## arsenolite (As4O6) [Fd-3m]
r2SCAN results
remark: without LO-TO splitting
ω$_{max}$(Γ): 790 cm⁻¹
lab value: As4O6 (P21/c): highest zone-centre phonon = 814 cm⁻¹ (Raman)

## LaYAl2O6 [Pm]
SevenNet-l3i5 (machine-learned potential) results
remark: without LO-TO splitting
ω$_{max}$(Γ): 833 cm⁻¹

## B2 CoAl
LDA results
remark: without LO-TO splitting
ω$_{max}$(Γ): 349 cm⁻¹

## WC-type MoP, -1% [11$\bar{2}$0] uniaxial strain
PBEsol results
remark: without LO-TO splitting
ω$_{max}$(Γ): 415 cm⁻¹
lab value: unstrained MoP (P-6m2): highest zone-centre phonon = 409 cm⁻¹ (single crystal, Raman at room temperature)

## NaCl-type RbBr
PET-OMAD-S (machine-learned potential) results
remark: without LO-TO splitting
ω$_{max}$(Γ): 84 cm⁻¹
lab value: RbBr (Fm-3m): highest zone-centre phonon = 88 cm⁻¹ (film, far-infrared transmission)

## MgZn$_{2}$O$_{3}$ [P3m1, trigonal], biaxially strained by +1.5% in the (0001) plane
PET-MAD-S 1.6 (machine-learned potential) results
remark: without LO-TO splitting
ω$_{max}$(Γ): 590 cm⁻¹

## orthorhombic NbO(PO$_{4}$)
r2SCAN results
remark: without LO-TO splitting
ω$_{max}$(Γ): 1220 cm⁻¹

## chalcopyrite AgGaSe$_{2}$
PBEsol results
remark: without LO-TO splitting
ω$_{max}$(Γ): 236 cm⁻¹
lab value: highest zone-centre phonon = 254.8 cm⁻¹ (Raman scattering)